Computed values

Formula & Space group & Method & Remark & Result & observed \\
\hline
As$_4$I$_2$O$_{12}$Sr$_3$ & P$\bar{3}$, trigonal & HSE06+D3 & - & bulk modulus calculated with the HSE06 hybrid functional 56 GPa; shear modulus (HSE06) 32 GPa; Young's modulus E from the HSE06 hybrid functional 80 GPa & - \\
CaB4O7 & Pmn21 & HSE & - & bulk modulus calculated with the HSE06 hybrid functional 140 GPa; shear modulus (HSE06) 123 GPa; Young's modulus E from the HSE06 hybrid functional 285 GPa & - \\
L21 AlCo$_2$Mn & - & HSE & relaxed again to a volume 18% larger than its try's & bulk modulus calculated with the HSE06 hybrid functional 89 GPa & - \\
delafossite CuGaO2 & R-3m & HSE & - & bulk modulus calculated with the HSE06 hybrid functional 169.8 GPa; shear modulus (HSE06) 63 GPa; Young's modulus E from the HSE06 hybrid functional 169 GPa & bulk modulus 202 GPa (delafossite, powder) \\